half-Heusler ZrNiSn in F-43m by r2SCAN+rVV10 => volume per atom 18.9 Å3/atom [expt.: volume = 19.04 Å³/atom (diffraction)]
CaV2S4 in Pnma, #62 by DFT-PBEsol => volume per atom 17.4 Å3/atom
LaSb2O6 in P-31m, #162 by DFT (r2SCAN) => volume per atom 14.8 Å3/atom
CuNb2Sb3 in P-4m2, #115 by DFT-PBEsol => volume per atom 19.3 Å3/atom
La2Au3Al4Sn in P-4m2, #115 by DFT (r2SCAN) => volume per atom 21.4 Å3/atom
Ni2Pd4GaSi5 in Pmc21, #26 by DFT (r2SCAN) => volume per atom 14.0 Å3/atom
CsKUBr6 in F-43m, #216 by DFT-PBEsol => volume per atom 35.8 Å3/atom
Ag2CdSiSe4 in Pmn21, #31 by HSE06+D3 => volume per atom 24.6 Å3/atom